Simulation summary

According to HSE06, a neutral Li interstitial in BaAl2S2Se2 (space group Cccm) (42-atom cell, from the pure elements) has a formation energy of 0.95 eV.

According to PBEsol, Sc4Al3GaO12 (space group P-1) has an atomic volume of 9.4 Å³ per atom.

At the r2SCAN+rVV10 level, RuHCl$_{6}$ (space group C2/m) shows an antiferromagnetic ordering temperature of 82 K, a T$_{MF}$ of 113 K, a paramagnetic Curie temperature θ$_{p}$ of -133 K, a magnon band width of 20 meV, a maximum spin wave speed c$_{max}$ of 13 km/s and a minimum spin-wave velocity of 7.6 km/s.

According to r2SCAN, Rb2TlGa3F12 (space group R-3m) has a Bader volume averaged over Rb sites of 28.9 Å3, a Bader volume averaged over Tl sites of 26.3 Å3, a Bader volume averaged over Ga sites of 6.5 Å3 and a Bader volume averaged over F sites of 14.9 Å3.

According to r2SCAN, Co$_{7}$Al (space group Im$\bar{3}$m) has a total magnetic moment per atom of 1.61 Bohr magnetons per atom.

According to r2SCAN+U, Li$_{3}$MnAl$_{2}$O$_{6}$ (space group P$\bar{1}$) has a convex hull distance ΔE$_{hull}$ of 55 meV per atom and a ρ$_{calc}$ of 3.24 g/cm^3.

At the r2SCAN+SOC level, hole-type charge carriers in BaSi(PO$_{4}$)$_{2}$ (space group C2/m) shows a S at carrier concentration 1e+18 cm⁻³ and T = 900 K of 783 μV K⁻¹, a S at carrier concentration 1e+19 cm⁻³ and T = 900 K of 585 μV K⁻¹, a S at carrier concentration 1e+20 cm⁻³ and T = 900 K of 386 μV K⁻¹ and a S at carrier concentration 1e+21 cm⁻³ and T = 900 K of 188 μV K⁻¹.

According to r2SCAN+rVV10, C$_{4}$H$_{10}$ClNO (space group P$\bar{1}$) has an enthalpy of formation of -0.30 eV atom⁻¹.

According to HSE03, V$_{3}$Co (space group Pm$\bar{3}$n) (uniaxially strained by +1% along [110]) has an atomic volume of 12.2 Å³ per atom.

At the r2SCAN+SOC level, ZrTi$_{2}$Ni$_{2}$Pd$_{2}$As$_{4}$ (space group Pm) (remark: The undoped crystal's own electrons and holes change the coefficient by 10 μV/K or more up to 10²⁰ per cm³ at 300 K, up to 10²¹ at 600 K and up to 10²¹ at 900 K, and the second set's often at heavier doping and lower temperature too. Those values, of which some even have their sign reversed, hang on the overlap, and on giving electrons and holes the same relaxation time. r2SCAN can close a real gap. HSE06 gives these bands no gap) shows a Seebeck coefficient α (undoped, direction of maximum σ, T = 300 K) of 8 μV K⁻¹, a Seebeck coefficient α (undoped, direction of maximum σ, T = 600 K) of 43 μV K⁻¹, a Seebeck coefficient α (undoped, direction of maximum σ, T = 900 K) of 50 μV K⁻¹, a thermopower S at room temperature (undoped, direction of second-highest electrical conductivity) of -33 μV K⁻¹, a thermopower S at 600 K (undoped, direction of second-highest electrical conductivity) of -37 μV K⁻¹ and a thermopower S at 900 K (undoped, direction of second-highest electrical conductivity) of -32 μV K⁻¹.

At the r2SCAN+U level, LaUO$_{2}$Cl$_{2}$ (space group P4mm) (at T = 600 K) shows an a-axis lattice thermal conductivity of 2.3 W/(m·K), a lattice thermal conductivity along the b axis of 2.3 W/(m·K) and a LTC along the c-axis of 0.86 W/(m·K).

At the r2SCAN level, Cs$_{2}$Mo$_{7}$O$_{22}$ (space group C2/c) shows an atomic volume of 15.8 Å³ per atom. Experiment gives it a volume of 15.30 Å³/atom (diffraction).

According to HSE06, ordered Ba$_{0.5}$Ca$_{0.5}$As (space group P$\bar{6}$m2) (uniaxially strained by -1% along [1$\bar{1}$00]) has a theoretical E$_{g}$ (direct) of 1.073 eV, a strain-induced change in total energy of 0.598 meV per atom and a stress along the uniaxial loading direction (positive for tension) of -0.604 GPa.

According to r2SCAN with HSE06 band edges, O vacancy in kyanite-type Al2GeO5 (space group P-1) (site 2i at 0.25 0.51 0.73) (remark: further charges may be stable) has a zero-phonon line (ZPL) for electron capture at q = +2 of 3.04 eV, a Franck–Condon relaxation energy on electron trapping by the +2 charge state of 2.59 eV, a mean phonon energy ħω for electron capture at q = +2 of 19 meV, a Huang–Rhys factor (lower bound) for electron capture in the +2 charge state of 138.3 and a classical energy barrier to non-radiative electron capture by the defect in charge state +2 of 0.02 eV.

At the mBEEF level, a Se-on-C substitution ($\mathrm{Se_{C}}$) (6-fold site) in Al$_{6}$C$_{3}$N$_{2}$ (space group R$\bar{3}$m) (1 in every 12 substituted) (remark: doubtful: it includes the strain energy of another functional's geometry) shows a substitution energy E$_{sub}$ of 2.90 eV.

At the Boltzmann equation in r2SCAN+U level, MgVO2 (space group P4/mmm) (temperature: 300) (remark: without scattering by spins) shows an average lattice thermal conductivity at room temperature from the Boltzmann transport equation with r2SCAN+U of 34.48 W/(m·K), a lowest directional κ$_{L}$ at room temperature (r²SCAN+U) of 21.43 W/(m·K) and a lattice thermal conductivity anisotropy κ$_{max}$/κ$_{min}$ at room temperature (r2SCAN+U) of 1.9.